r2SCAN predicts that vacancy-assisted diffusion of substitutional Sc on Mg sites in MgO (charge state -1) (remark: this method missed its lab check) has a migration energy for three-dimensional diffusion of 2.95 eV.
r2SCAN+rVV10 gives Cd(0001) on top of Si-terminated Ti3SiC2(0001) (312 MAX structure) a separation work of 1.56 J/m2, a work of adhesion Wad (at most 2γ_metal) of 0.92 J/m2, an equilibrium wetting angle θeq of 0 ° and a metal–substrate distance of 2.41 Å.
EV93 gives MgBe2ZnSe4 (space group P-42m) a harmonic mean of the directional hole effective masses of 0.444 m_0.
r2SCAN predicts that GeRuS (space group Pmn2_1, no. 31) has a maximum e33 over all directions of 0.88 C m⁻², a max. longitudinal piezo coefficient d of 2.3 pC/N, a max. shear d coefficient of 3.5 pC/N, a magnitude of the hydrostatic piezoelectric coefficient dh of 3.8 pC/N, a largest longitudinal piezoelectric voltage constant of 9.7 mV m/N and a (k_t²)_max of 0.9 %.
r2SCAN gives Bi2O3 (space group Pa-3, no. 205) a K0 of 39 GPa. In the lab, Bi2O3 (alpha, monoclinic, P21/c) shows a bulk modulus of 85.4 GPa (powder, 300 K, high-pressure synchrotron XRD).
r2SCAN+rVV10 gives C20H18FeO (space group P2_1, no. 4) an effective mass of holes in the a direction of 38 m_0.
r2SCAN gives AsCoFe (space group F-43m, no. 216) a μ_0M_s of 1.13 T and a spin polarization at the Fermi level of 100 %.
r2SCAN gives YCuGa2 (space group Cmmm) a Re(ε) at 633 nm of -3.0 and an imaginary dielectric function ε2(633 nm) of 12.
HSE06 gives Ti2Mg (space group C2/m) (remark: doubtful: the average over energy may be far from the value at the Fermi level itself, and can even change the other way) a DOS within ~0.4 eV of EF of 0.457 states/eV per atom.
r2SCAN gives La2RhCuZn4 (space group Amm2) a stiffness coefficient c44 of 15.3 GPa, a stiffness coefficient c55 of 28.5 GPa and a stiffness coefficient c66 of 58.7 GPa.
r2SCAN gives rhombohedral ErFO an electric field gradient Vzz at O of -0.56 ×10²¹ V/m², a quadrupole asymmetry parameter for oxygen of 0.00, an absolute value of eQV_zz/h at the oxygen nucleus of 0.345 MHz, a highest nuclear quadrupole resonance frequency of oxygen of 0.104 MHz, an electric field gradient Vzz at F of 1.11 ×10²¹ V/m² and a quadrupole asymmetry parameter for fluorine of 0.00.
r2SCAN predicts that Fe3Te (space group P4/nmm, no. 129) has a volumetric mass density of 6.63 g/cm3, an energy above the lowest-energy combination of other phases of 131 meV per atom, a cohesive energy of the solid of 4.00 eV/atom and an electronic density of states at the Fermi level N(EF) of 0.92 per eV per atom.